Cu₄MgSi₂ (R3̄m)
functional: r2SCAN
calculated energy gap: 0.00 eV

distrontium cuprate (Immm), (010)-plane biaxial strain: +2%
functional: LDA
calculated energy gap: 0.00 eV
experiment: unstrained Sr2CuO3 (Immm): optical gap = 1.5 eV (roughly, the absorption edge, at an unstated temperature)

C17H9Cl2NO3Zn (P-1)
functional: HSE06
calculated energy gap: 2.23 eV

Sn₂Au₂CuAg (Cmme), (110) face, d_slab = 8.0 Å
functional: vdW-DF-C09
calculated energy gap: 0.00 eV

GaBr₂I (P6₃/mmc)
functional: mTASK
calculated energy gap: 1.86 eV

MnGeBr4 (C2/m), on the lattice of MnGeCl4
functional: r2SCAN+rVV10
calculated energy gap: 2.07 eV

SrAu2Al2 (P4/nmm)
functional: HSE06
calculated energy gap: 0.00 eV

Pb2CuNpS5 (Cmc21)
functional: HSE06
calculated energy gap: 0.47 eV

ferberite (iron tungstate)
functional: HSEsol
calculated energy gap: 2.11 eV

Pt₂TiS₃Se₃ (P3m1), ε_biax = +1.6% in the (0001) plane, all other strains zero
functional: r2SCAN+rVV10
calculated energy gap: 0.38 eV

C₂H₆Cl₅SeTa (Cmc2₁), shear strain of +2.25% between the [001] and [100] directions
functional: rVV10
remark: doubtful: the cell may not be fully relaxed
calculated energy gap: 2.09 eV

cubic perovskite barium metasilicate (Pm3̄m)
functional: HSE06
calculated energy gap: 3.16 eV

Hf2SnGeO8 (Cmmm)
functional: evGW0@r2SCAN
calculated energy gap: 4.11 eV

TiZr₃Sr₄O₁₂ (P4/mmm)
functional: HSE06
calculated energy gap: 3.38 eV

Na₂K (P6₃/mmc)
functional: r2SCAN
calculated energy gap: 0.00 eV

Y₂Ba₂O₅ (Pbam)
functional: HSE06
calculated energy gap: 4.32 eV

Sn₂Ge₂STe₃ (R3m)
functional: HSE06
calculated energy gap: 0.58 eV

YTeBr (Pmmn)
functional: HSE06
calculated energy gap: 1.97 eV

ZrInRa₂O₆ (Fm3̄m)
functional: r2SCAN
calculated energy gap: 0.00 eV

Sn₂ZnF₆ (P2₁/c)
functional: HSE06
calculated energy gap: 5.12 eV

EuCsSiS₄ (P2₁2₁2₁)
functional: HSE06
calculated energy gap: 1.10 eV

Na₃Ba₃Sb₂Bi (P6̄2m), under an applied pressure of 3 GPa
functional: TPSSh
calculated energy gap: 1.16 eV

Ba2IrPtSe6 (Fm-3m), at 4 GPa
functional: HSE06
calculated energy gap: 0.00 eV

Sc2AgP2O (C2/m)
functional: HSE03
calculated energy gap: 0.00 eV